DFT results

crystal; symmetry; system; functional; remark; result; lab value
YbNi; Pm-3m, #221; -; r²SCAN+rVV10; -; E_form -0.19 eV per atom; YbNi (Pnma): formation enthalpy -56 kJ/mol, or -0.2902 eV/atom (direct reaction calorimetry)
fluorite-type cobalt disilicide; -; -; GGA-PBEsol; without LO-TO splitting; highest phonon wavenumber at q = 0 (without LO–TO splitting) 343 cm-1; -
Rb2LiPS4; C2/c; -; r²SCAN; -; volume 27.9 Å3/atom; -
SnAs3; R-3m, #166; -; r²SCAN; -; computed energy gap 0.00 eV; -
TiWRuCu; P4mm, #99; -; r²SCAN; -; "a 3.123 Å; c 5.871 Å; D_calc 11.49 g/cm3; mean NN distance 2.588 Å"; -
CsGaCr2O8; C2/m; -; HSE06; -; computed energy gap 3.78 eV; -
Mg2AlSbN4; Pc, #7; -; diffusion Monte Carlo on cohesion (with LDA's fixed nodes, against r²SCAN+rVV10); -; DMC correction to the cohesive energy -0.09 eV per atom; -
TaVN2; P-6m2, #187; -; LDA; -; E_form -1.54 eV per atom; -
Cs2NaTaTe4; C2, #5; -; r²SCAN+rVV10; -; "D_calc 4.67 g/cm3; decomposition energy (negative if stable) 37 meV atom⁻¹; E_coh per atom 3.53 eV per atom"; -
Pd3Tl2Se2; R-3m, #166; -; PET-OMAD, quasi-harmonic to first order (on a structure that the potential relaxed and DFT didn't); -; "average linear thermal expansion coefficient at 300 K (machine-learning potential) 23.8 ×10⁻⁶ K⁻¹; thermodynamic Grüneisen parameter at 300 K computed with a machine-learned interatomic potential 2.21; a-axis CTE at 300 K (MLIP) 12.0 ×10⁻⁶ K⁻¹; αb (300 K, MLIP) 12.0 ×10⁻⁶ K⁻¹; axial thermal expansivity (1/c)(dc/dT) at 300 K from an ML potential 47.3 ×10⁻⁶ K⁻¹"; -
NaMgN; P4/nmm, #129; -; r²SCAN+rVV10; -; net magnetic moment μ 0.00 Bohr magnetons per atom; -
Ta6HfC7; Immm, #71; -; PET-OMAD-S (machine-learned potential); without LO-TO splitting; highest phonon wavenumber at q = 0 (without LO–TO splitting) 670 cm-1; -
K3Gd2Ir2O8; P2, #3; -; r²SCAN; -; "highest magnetic moment on any atom 6.82 μ_B; net magnetization 0.66 T; magnitude of the spin polarization at the Fermi level 100 %"; -
Nd2Au2Bi; P4/mbm, #127; -; GGA-PBE; 4f moments left out; net magnetic moment μ 0.00 Bohr magnetons per atom; -
Cd2TeSe; Cm, #8; -; GGA-PBEsol; doubtful; average linear CTE at 300 K 3.419 ×10⁻⁶ K⁻¹; -
zinc-blende BP; F-43m; +2.4% uniaxial strain along [111]; PBEsol on HSE06 bands+SOC; -; "electron mobility (directional average, 300 K) 870.5 cm²/Vs; electron mobility along the stress direction at 300 K 1082 cm²/Vs; average electron mobility perpendicular to the stress at 300 K 764.6 cm²/Vs; hole mobility μh at 300 K (averaged over directions) 1663 cm²/Vs; 300 K mobility of holes in the loading direction 759.8 cm²/Vs; average hole mobility perpendicular to the stress at 300 K 2114 cm²/Vs"; "unstrained BP (sphalerite, low-temperature, F-43m): hole mobility 70 cm²/(V s) (298 K); unstrained BP (zincblende, F-43m): electron mobility 120 cm²/(V s)"
Ti2Li; I4/mmm; -; LDA; -; volume 16.8 Å3/atom; -
BiSb3Te6; Cm, #8; nanosheet, 1-layer-thick film; PET-OMAD-S+D3(BJ) (machine-learned potential); -; cleavage energy 0.77 J/m^2; -
HfCuGe; P6_3/mmc, #194; spin-unpolarized; r²SCAN; -; "D_calc 11.00 g/cm3; E_coh per atom 5.19 eV per atom; density of states at the Fermi level 0.314 per eV per atom"; -
Ti3NbH6; R-3m; -; GGA-PBE; -; "D_calc 4.69 g/cm3; decomposition energy (negative if stable) 80 meV atom⁻¹; E_coh per atom 4.01 eV per atom; density of states at the Fermi level 0.81 per eV per atom"; -
Pt2GeSi; Pmn2_1, #31; (100) face, 7.3-Å-thick slab; WC; -; workfunction 4.75 eV; -
NaWSbO6; P21; -; r²SCAN; -; volume 12.1 Å3/atom; -
2H-tantalum ditelluride; -; -; r²SCAN+rVV10; -; E_form -0.40 eV per atom; -
strontium iodide (SrI2); Pnnm, #58; -; vdW-DF3-opt2; -; E_form -1.70 eV per atom; SrI2 (Pbca): formation enthalpy -135.5 kcal/mol (298 K)